First-principles data

FrNa2P (Pmmn) / DFT-HSE06 / volume 32.7 Å³/atom
Lu2Si2O7 (Fd-3m) / DFT-PBEsol / hole mass (harmonic mean over directions) 1.316 m_e / shear modulus (Hill average) 146.8 GPa / Young's modulus (Hill average) 366.9 GPa / elastic constant C11 458.0 GPa / elastic constant C12 138.2 GPa; vs measured: Lu2Si2O7 (C2/m): Young's modulus 178 GPa
6H-SiC (P63mc), Al on Si's site / r2SCAN, against HSE06's band edges / defect's acceptor level, above the valence-band top 0.28 eV / defect's deepest level, from the nearer band edge 0.28 eV
Hf3IrCu2Al3 (P-62m), (10-10) surface, ending in Hf over Cu / DFT-r2SCAN / outer atoms move out from slab middle (Hf) -0.20 Å
TiMo3 (Fm-3m), +3% biaxial strain in the (111) plane / DFT-HSE06 / calculated band gap 0.00 eV
Ca6Al2O (Fm-3m), on the lattice of Ca6In2O / DFT-HSE06 / calculated band gap 0.00 eV
Ca2CuGe2 (C2/m) / r2SCAN+rVV10 / shear modulus 46 GPa / Young's modulus 112 GPa
CaPt3Cu2 (P6/mmm) / DFT-r2SCAN / states at Fermi level with spin-orbit coupling 0.52 per eV per atom / cohesive energy with spin-orbit coupling 4.76 eV/atom
CaAgSeBr (R-3m), on the lattice of CaAgSeI / SevenNet-0+D3(BJ) (machine-learned potential) / lowest optical phonon at the zone centre (negative if imaginary) 28.95 cm⁻¹
RuSn (Pm-3m) / DFT-r2SCAN / formation energy -0.06 eV/atom
Zr2Ni2Sn (P4/mbm) / DFT-r2SCAN / plasma frequency 3.67 eV / rms Fermi velocity 4.39 ×10⁵ m/s / resistivity times mean free path 16.7 ×10⁻¹⁶ Ω m² / lowest plasma frequency 2.43 eV / highest plasma frequency 5.34 eV / resistivity times mean free path along best axis 8.06 ×10⁻¹⁶ Ω m²
Sr2Cu4AlGe3 (C222), Pd-on-Cu substitution (PdCu) (site 3 of 3), 1 in 12 / PET-OMat-S (machine-learned potential) / substitution energy -0.96 eV
pyrite-type manganese diselenide (Pa-3) / DFT-r2SCAN / mean Bader charge (Mn) 1.16 e / mean Bader charge (Se) -0.58 e
Na3Ca2OsO6 (C2/m) / DFT-r2SCAN / volume 12.6 Å³/atom
Cs2NaMoF6 (Fm-3m) / r2SCAN+U / mean electron effective mass 9.00 m_e
C19H11Cl2F3N4O (Cc) / r2SCAN+rVV10 / energy above hull 327 meV/atom / cohesive energy 5.18 eV/atom / density 1.62 g/cm³
Co2VSi (Fm-3m), (100) slab, top layer a half-occupied layer of Co, then VSi / DFT-r2SCAN / surface energy 2.93 J/m2
Cd0.233Sr0.767CN2 (R-3m), random-alloy phase / DFT-r2SCAN / mixing energy 10.7 meV/atom / interaction parameter 0.240 eV per shared site / density 3.44 g/cm³ / volume above Vegard's law -0.5 %
CuSc2O3(TeO3) (Pca21) / r2SCAN+rVV10 / calculated band gap 1.06 eV
Ba2Sn8Bi (P-1) / DFT-r2SCAN / shear modulus 18.3 GPa / Young's modulus 47.5 GPa / Poisson ratio 0.30 / density 6.86 g/cm³ / hydrostatic bulk modulus 38.3 GPa / universal anisotropy index 0.43
Ba2Pd3PtIn4 (P-4m2) / DFT-r2SCAN / unscreened plasma energy of free electrons 4.21 eV / least unscreened plasma energy over polarisations 2.93 eV / lowest plasmon 10.19 eV / plasmonic quality −ε1/ε2 at 633 nm 0.81 / sunlight absorbed by an opaque piece 34 % / daylight through a 10 nm film 40 %
zincblende indium phosphide, Cd-on-In substitution (CdIn) / DFT-HSE06 / transition level above valence band (0/-1) 0.04 eV / transition level below conduction band (0/-1) 1.37 eV; vs measured: InP (F-43m): defect level above the valence band 56 meV (for Cd, acceptor), defect level above the valence band 56.3 meV (for Cd, acceptor, In site, free-to-bound luminescence)
RbLu2CuSeS3 (Cmcm) / DFT-HSE06 / calculated band gap 1.82 eV
Au4InSi (P-1) / DFT-r2SCAN / field gradient Vzz (In) 14.4 ×10²¹ V/m² / field gradient's asymmetry (In) 0.71 / quadrupole coupling size (In) 268 MHz / highest NQR line (In) 42.9 MHz / field gradient Vzz (Si) 2.19 ×10²¹ V/m² / field gradient's asymmetry (Si) 0.46
CuGa5S8 (C2) / DFT-r2SCAN / elastic constant (C46) 0.3 GPa
C3H5CuIN3S (P21/c) / r2SCAN+rVV10 / elastic constant (C11) 22.7 GPa / elastic constant (C12) 15.0 GPa / elastic constant (C13) 8.9 GPa / elastic constant (C22) 17.7 GPa / elastic constant (C23) 6.4 GPa / elastic constant (C33) 40.3 GPa
ZrNbMn3Al (P63mc), double counting: fixed, bands: r2scan, kelvin: 600 / r2SCAN+DMFT at 600 K with a fixed double counting, paramagnetic / paramagnet's gap by DMFT 0.0 eV / paramagnet's largest lasting local moment along one axis by DMFT 0.97 μB / largest instantaneous local moment along one axis by DMFT 2.28 μB
Mg2Sn5 (Pmmn) / DFT-r2SCAN / absorption of a small sphere in water (400 to 700 nm) 7.2 μm²/μm³ / absorption of a small sphere in water (700 to 1350 nm) 1.9 μm²/μm³
γ-indium monoselenide (R3m) / r2SCAN+rVV10 / bulk modulus 28 GPa; vs measured: bulk modulus 24 GPa (3-layer polytype, single crystal, single-crystal X-ray diffraction under pressure)
Sr(AsF6)F (P-1), electrons / HSE06 with spin–orbit coupling / highest power factor over relaxation time (300 K) 3.9 ×10¹⁰ W/(m K² s) / highest power factor over relaxation time (600 K) 10 ×10¹⁰ W/(m K² s) / highest power factor over relaxation time (900 K) 16 ×10¹⁰ W/(m K² s)
AlN, O migration by the interstitial mechanism, wurtzite, charge -2 / CCSD(T) embedded in RPA+ (remark: this method missed its lab check) / migration barrier (within the (0 0 1) plane) 1.26 eV
Zr6CrBi2 (P-62m) / DFT-r2SCAN / density 8.22 g/cm³